r2SCAN+rVV10 run on LiBaSbS3 in Pbam, #55 finished: mh* (∥ b) = 1.2 m₀, hole effective mass along [100] = 1.4 m₀, mh* (∥ c) = 9.2 m₀
DFT-r2SCAN run on Sc2MgPd3 in P4/mmm, #123 finished: distance between the nearest magnesium and palladium atoms = 2.80 Å, distance between the nearest scandium and palladium atoms = 2.81 Å
r2SCAN+rVV10 run on K2Mn2C12O12·2H2O in P21/c finished: incompressibility = 43 GPa
DFT-r2SCAN run on Al in Pm-3n finished: volume = 16.3 Å³ per atom [measured: Al (Fm-3m): volume 16.41 Å³/atom (diffraction)]
DFT-r2SCAN run on Y2Pt3AgGe4 in P-4m2, #115 finished: principal component of the electric field gradient at the yttrium site = 2.67 ×10²¹ V/m², asymmetry parameter η of the Y EFG tensor = 0.34, asymmetry parameter η of the Ag EFG tensor = 0.00
DFT-r2SCAN run on BaCuMgF7 in P21/c, #14, calculated at 600 K finished: κ_lat = 1.4 W m⁻¹ K⁻¹, monoisotopic lattice thermal conductivity = 1.4 W m⁻¹ K⁻¹, lattice thermal conductivity including grain-boundary scattering (100 nm grains) = 1.3 W m⁻¹ K⁻¹, lattice contribution to the thermal diffusivity = 0.46 mm²/s, constant-volume volumetric heat capacity ρc_v = 3.11 MJ/(m³ K), heat-capacity-weighted phonon–phonon linewidth in per cent of frequency = 5.3
r2SCAN+rVV10 run on CsZnPuCl6 in P312, #149 finished: saturation magnetization = 0.19 T
r2SCAN+rVV10 run on CsPbHoBr6 in P312 (remark: 4f levels left out) finished: ΔE_hull = 46 meV per atom, mass per unit volume = 4.41 g/cm³, E_form (SOC) = -1.719 eV per atom